Computed values

Formula & Space group & Method & Result & observed \\
\hline
Sr$_{5}$ZnIn$_{2}$ & Pbam & r2SCAN & shear modulus of elasticity 17.0 GPa; Young's modulus (Y) 40.9 GPa; Poisson ratio (ν) 0.20; theoretical density 4.19 g/cm3; bulk modulus 22.8 GPa; elastic anisotropy (universal index) 0.09 & - \\
ordered Cd$_{0.5}$Zn$_{0.5}$O & R3m & r2SCAN & shear modulus of elasticity 23.8 GPa; Young's modulus (Y) 67.0 GPa; Poisson ratio (ν) 0.41; theoretical density 6.27 g/cm3; bulk modulus 119 GPa; elastic anisotropy (universal index) 3.0 & - \\
Y$_{4}$RhGa$_{3}$ & Pmm2 & r2SCAN & shear modulus of elasticity 28.3 GPa; Young's modulus (Y) 75.4 GPa; Poisson ratio (ν) 0.33; theoretical density 5.97 g/cm3; bulk modulus 75.2 GPa; elastic anisotropy (universal index) 1.2 & - \\
Zr$_{2}$Ag & I4/mmm & r2SCAN & shear modulus of elasticity 42.0 GPa; Young's modulus (Y) 111 GPa; Poisson ratio (ν) 0.33; theoretical density 7.55 g/cm3; bulk modulus 107 GPa; elastic anisotropy (universal index) 1.3 & - \\
CdI2-type SiS$_{2}$ & - & r2SCAN+rVV10 & shear modulus of elasticity 32 GPa; Young's modulus (Y) 79 GPa & - \\
FeO & C2/c & r2SCAN+U & shear modulus of elasticity 62.7 GPa; Young's modulus (Y) 167 GPa; Poisson ratio (ν) 0.33; theoretical density 5.79 g/cm3; bulk modulus 159 GPa; elastic anisotropy (universal index) 0.44 & FeO (NaCl type, Fm-3m): bulk modulus 153 GPa; FeO (wüstite, Fm-3m): shear modulus 47 GPa (298 K, polycrystalline average), density 5.7 g/cm³ \\
HfZrB4 & Pmmm & r2SCAN & shear modulus of elasticity 246 GPa; Young's modulus (Y) 555 GPa; Poisson ratio (ν) 0.13; theoretical density 8.59 g/cm3; bulk modulus 250 GPa; elastic anisotropy (universal index) 0.15 & HfZrB4 (alloy, P6/mmm): Young's modulus 528.2 GPa (98% dense, micro-indentation) \\
KIrO$_{3}$ & Pm-3m & r2SCAN & shear modulus of elasticity 108 GPa; Young's modulus (Y) 270 GPa & - \\
ZrNbO3N & P21 & r2SCAN & shear modulus of elasticity 103 GPa; Young's modulus (Y) 266 GPa & - \\
SrMg4Au2 & P42/mnm & r2SCAN & shear modulus of elasticity 24.1 GPa; Young's modulus (Y) 62.8 GPa; Poisson ratio (ν) 0.31; theoretical density 6.01 g/cm3; bulk modulus 53.2 GPa; elastic anisotropy (universal index) 0.94 & - \\
Ce$_{2}$SiO$_{4}$Se & Pbcm & r2SCAN+U & shear modulus of elasticity 51.8 GPa; Young's modulus (Y) 134 GPa; Poisson ratio (ν) 0.29; theoretical density 5.90 g/cm3; bulk modulus 105 GPa; elastic anisotropy (universal index) 0.13 & density 6.01 g/cm³ (orthorhombic, single crystal, 153 K, X-ray) \\
Sr$_{2}$CaPd$_{7}$B$_{2}$ & R-3m & r2SCAN & shear modulus of elasticity 44.4 GPa; Young's modulus (Y) 116 GPa; Poisson ratio (ν) 0.31; theoretical density 7.87 g/cm3; bulk modulus 102 GPa; elastic anisotropy (universal index) 0.55 & - \\